At the r2SCAN level, V2Fe2Co in Cmcm shows an E_above_hull of 103 meV/atom, a cohesive energy (E_coh) of 4.74 eV atom⁻¹, a DOS at EF of 0.90 per eV per atom, a bare electronic specific heat coefficient γ of 10.60 mJ/(mol K²) and a mass per unit volume of 7.50 g/cm³. According to r2SCAN, Hf2NiRh5 in Pbam has an E_above_hull of 3 meV/atom, a cohesive energy (E_coh) of 6.31 eV atom⁻¹, a DOS at EF of 0.69 per eV per atom, a bare electronic specific heat coefficient γ of 13.12 mJ/(mol K²), a mass per unit volume of 13.17 g/cm³ and a formation enthalpy with spin-orbit coupling of -0.734 eV atom⁻¹. According to r2SCAN, Na4Pd3IrO8 in C2/m has an E_above_hull of 58 meV/atom, a cohesive energy (E_coh) of 4.02 eV atom⁻¹, a DOS at EF of 0.07 per eV per atom, a bare electronic specific heat coefficient γ of 2.7 mJ/(mol K²), a mass per unit volume of 6.37 g/cm³ and a formation enthalpy with spin-orbit coupling of -1.129 eV atom⁻¹. At the r2SCAN level, Y5Mg4In in P4/mmm shows an E_above_hull of 12 meV/atom, a cohesive energy (E_coh) of 3.21 eV atom⁻¹, a DOS at EF of 0.86 per eV per atom, a bare electronic specific heat coefficient γ of 20.3 mJ/(mol K²) and a mass per unit volume of 3.98 g/cm³. At the r2SCAN level, YScP in I4/mmm shows an E_above_hull of 59 meV/atom, a cohesive energy (E_coh) of 5.03 eV atom⁻¹, a DOS at EF of 1.01 per eV per atom, a bare electronic specific heat coefficient γ of 7.14 mJ/(mol K²) and a mass per unit volume of 4.34 g/cm³. According to r2SCAN, Mn5Ru3 in Pmmm has an E_above_hull of 20 meV/atom, a cohesive energy (E_coh) of 4.50 eV atom⁻¹, a DOS at EF of 0.61 per eV per atom, a bare electronic specific heat coefficient γ of 11.52 mJ/(mol K²) and a mass per unit volume of 8.79 g/cm³. At the r2SCAN level, Ba2Mg3Ag in R-3m shows an E_above_hull of 64 meV/atom, a cohesive energy (E_coh) of 2.10 eV atom⁻¹, a DOS at EF of 0.93 per eV per atom, a bare electronic specific heat coefficient γ of 13.14 mJ/(mol K²) and a mass per unit volume of 3.97 g/cm³. At the r2SCAN level, hexagonal close-packed europium (Eu) shows an E_above_hull of 7 meV/atom, a cohesive energy (E_coh) of 2.18 eV atom⁻¹, a DOS at EF of 1.60 per eV per atom, a bare electronic specific heat coefficient γ of 3.77 mJ/(mol K²) and a mass per unit volume of 5.91 g/cm³. Experimentally, Eu (Im-3m) has a cohesive energy of 1.85 eV per atom (heat of sublimation at 298 K), a Sommerfeld coefficient of 6 mJ/(mol K²) and a density of 5.26 g/cm³ (298 K). According to r2SCAN+rVV10, Y3Ag3SnSe8 in R-3m has an E_above_hull of 52 meV/atom, a cohesive energy (E_coh) of 4.36 eV atom⁻¹, a DOS at EF of 0.05 per eV per atom, a bare electronic specific heat coefficient γ of 1.6 mJ/(mol K²), a mass per unit volume of 5.94 g/cm³ and a formation enthalpy with spin-orbit coupling of -1.178 eV atom⁻¹. At the r2SCAN level, Y3Mg2RuIr2Zn in Amm2 shows an E_above_hull of 39 meV/atom, a cohesive energy (E_coh) of 4.77 eV atom⁻¹, a DOS at EF of 0.31 per eV per atom, a bare electronic specific heat coefficient γ of 6.48 mJ/(mol K²), a mass per unit volume of 8.06 g/cm³ and a formation enthalpy with spin-orbit coupling of -0.546 eV atom⁻¹. At the r2SCAN level, V3Cr2Fe in P4/mmm shows an E_above_hull of 0.0 meV/atom, a cohesive energy (E_coh) of 4.33 eV atom⁻¹, a DOS at EF of 0.45 per eV per atom, a bare electronic specific heat coefficient γ of 6.30 mJ/(mol K²) and a mass per unit volume of 6.83 g/cm³. At the r2SCAN+U+rVV10 level, RbCaMn2I8 in P-3 shows an E_above_hull of 112 meV/atom, a DOS at EF of 0.62 per eV per atom, a bare electronic specific heat coefficient γ of 17.6 mJ/(mol K²), a mass per unit volume of 4.20 g/cm³ and a formation enthalpy with spin-orbit coupling of -1.067 eV atom⁻¹. According to r2SCAN, Mn6CoIr in Cmmm has an E_above_hull of 45 meV/atom, a cohesive energy (E_coh) of 4.12 eV atom⁻¹, a DOS at EF of 0.56 per eV per atom, a bare electronic specific heat coefficient γ of 10.48 mJ/(mol K²), a mass per unit volume of 8.87 g/cm³ and a formation enthalpy with spin-orbit coupling of -0.219 eV atom⁻¹. According to r2SCAN, ScCuGe in P6_3mc has an E_above_hull of 0.0 meV/atom, a cohesive energy (E_coh) of 4.64 eV atom⁻¹, a DOS at EF of 0.12 per eV per atom, a bare electronic specific heat coefficient γ of 0.84 mJ/(mol K²) and a mass per unit volume of 6.15 g/cm³. According to r2SCAN, FeCoAs6 in C2/m has an E_above_hull of 8 meV/atom, a cohesive energy (E_coh) of 3.51 eV atom⁻¹, a DOS at EF of 0.03 per eV per atom, a bare electronic specific heat coefficient γ of 0.64 mJ/(mol K²) and a mass per unit volume of 6.67 g/cm³. According to r2SCAN, CaRuO3 in P6322 has an E_above_hull of 66 meV/atom, a cohesive energy (E_coh) of 5.39 eV atom⁻¹, a DOS at EF of 0.28 per eV per atom, a bare electronic specific heat coefficient γ of 3.25 mJ/(mol K²) and a mass per unit volume of 4.71 g/cm³. Experiment gives CaRuO3 (Pnma) a Sommerfeld coefficient of 73 mJ/(mol K²) (from the specific heat). According to r2SCAN+rVV10, RhTh4Se2S in P2/m has an E_above_hull of 5 meV/atom, a cohesive energy (E_coh) of 6.60 eV atom⁻¹, a DOS at EF of 0.60 per eV per atom, a bare electronic specific heat coefficient γ of 11.36 mJ/(mol K²), a mass per unit volume of 9.89 g/cm³ and a formation enthalpy with spin-orbit coupling of -1.632 eV atom⁻¹. According to r2SCAN, Yb2AlSbO6 in I4/m has an E_above_hull of 263 meV/atom, a cohesive energy (E_coh) of 5.42 eV atom⁻¹, a DOS at EF of 0.70 per eV per atom, a bare electronic specific heat coefficient γ of 16.4 mJ/(mol K²), a mass per unit volume of 8.64 g/cm³ and a formation enthalpy with spin-orbit coupling of -2.687 eV atom⁻¹. According to r2SCAN, FeRhSn4 in I422 has an E_above_hull of 129 meV/atom, a cohesive energy (E_coh) of 3.93 eV atom⁻¹, a DOS at EF of 0.52 per eV per atom, a bare electronic specific heat coefficient γ of 7.38 mJ/(mol K²), a mass per unit volume of 8.90 g/cm³ and a formation enthalpy with spin-orbit coupling of -0.070 eV atom⁻¹. At the r2SCAN level, Y6GeAs5 in C2/m shows an E_above_hull of 49 meV/atom, a cohesive energy (E_coh) of 5.21 eV atom⁻¹, a DOS at EF of 0.32 per eV per atom, a bare electronic specific heat coefficient γ of 9.0 mJ/(mol K²) and a mass per unit volume of 5.47 g/cm³. According to r2SCAN+rVV10, Ag2CuTeSe4 in I-4 has an E_above_hull of 112 meV/atom, a cohesive energy (E_coh) of 2.97 eV atom⁻¹, a DOS at EF of 0.55 per eV per atom, a bare electronic specific heat coefficient γ of 10.40 mJ/(mol K²), a mass per unit volume of 5.80 g/cm³ and a formation enthalpy with spin-orbit coupling of 0.006 eV atom⁻¹. According to r2SCAN, Pd5Pt6Al in Cmmm has an E_above_hull of 8 meV/atom, a cohesive energy (E_coh) of 5.11 eV atom⁻¹, a DOS at EF of 1.21 per eV per atom, a bare electronic specific heat coefficient γ of 34.2 mJ/(mol K²), a mass per unit volume of 16.04 g/cm³ and a formation enthalpy with spin-orbit coupling of -0.258 eV atom⁻¹. According to r2SCAN+rVV10, Y5Ru2Te2 in Cmcm has an E_above_hull of 32 meV/atom, a cohesive energy (E_coh) of 5.32 eV atom⁻¹, a DOS at EF of 0.35 per eV per atom, a bare electronic specific heat coefficient γ of 7.29 mJ/(mol K²), a mass per unit volume of 6.45 g/cm³ and a formation enthalpy with spin-orbit coupling of -0.863 eV atom⁻¹. At the r2SCAN level, Pt3Sn4 in R-3m shows an E_above_hull of 14 meV/atom, a cohesive energy (E_coh) of 4.82 eV atom⁻¹, a DOS at EF of 0.31 per eV per atom, a bare electronic specific heat coefficient γ of 5.11 mJ/(mol K²), a mass per unit volume of 11.83 g/cm³ and a formation enthalpy with spin-orbit coupling of -0.496 eV atom⁻¹.